Calculated properties

Crystal; Symmetry; System; Functional; Remark; Result; experimental value
monoclinic ordered Ga₀.₇₅Al₀.₂₅N; Cm; at 600 kelvin; r2SCAN; -; "upper cut-off frequency enclosing 50% of the integrated spectral thermal conductivity κ(ω) 94 cm-1; upper cut-off frequency enclosing 90% of the integrated spectral thermal conductivity κ(ω) 200 cm-1"; -
rhombohedral BaPd₁₂Si₆; R3̄m; -; r2SCAN; -; "elastic modulus c11 190 GPa; elastic modulus c12 106 GPa; elastic modulus c13 83.4 GPa; elastic modulus c33 147 GPa; elastic modulus c44 41.6 GPa; elastic modulus c14 -9.2 GPa"; -
trigonal CsSrGaCl₆; P312; -; PBEsol+D3(BJ); doubtful; hole conductivity effective mass (directional harmonic mean) 8.160 m0; -
trigonal Al₂WO₆; P3̄1m; 2.5 GPa; HSE06; -; calculated direct gap Eg,dir 4.305 eV; -
tetragonal La₂Pd₃PtSn₄; P4̄m2; tin-119 Mössbauer spectra; r2SCAN; -; average Mössbauer isomer shift (IS) referenced to CaSnO₃ or SnO₂ 1.72 mm/s; -
CrTi₂Te₄; -; (110)-oriented slab, slab thickness of about 7 Å, indexed in the ordered cell, Te atoms nearest the surface replaced with S; r2SCAN; doubtful; IP 4.72 eV; -
KH3Cu2P2O8F2; C2/m; neutral O vacancy (site 1 of 3), 36-atom cell; HSE06; doubtful: the run may have ended in a false, metastable or unconverged electronic or spin state; "calculated largest spacing between adjacent energy levels near the Fermi level 2.092 eV; calculated E_LUMO − E_HOMO 2.092 eV"; -
monoclinic Sr₃Ga₂; C2/c; -; r2SCAN; -; "smallest gallium–gallium separation d_min 2.56 angstrom; closest Sr–Ga contact distance 3.29 angstrom"; -
cubic Rh₂PdSn; Fm3̄m; -; r2SCAN; -; N(EF) with SOC 1.22 per eV per atom; -
tetragonal W₂RuPt₉; P4/mmm; -; HISS; -; mean atomic volume 14.9 Å³/atom; -
monoclinic C₁₀H₈Br₂CuN₂; C2/c; -; r2SCAN+rVV10; -; mean atomic volume 11.3 Å³/atom; volume = 11.72 Å³/atom (120 K, diffraction)
Rb2NaHoF6; I4/m; Ho on Na's site; r2SCAN with HSE06 band edges; further charges may be stable; PL band width W(300 K) for hole capture by the +1 state 0.81 eV; -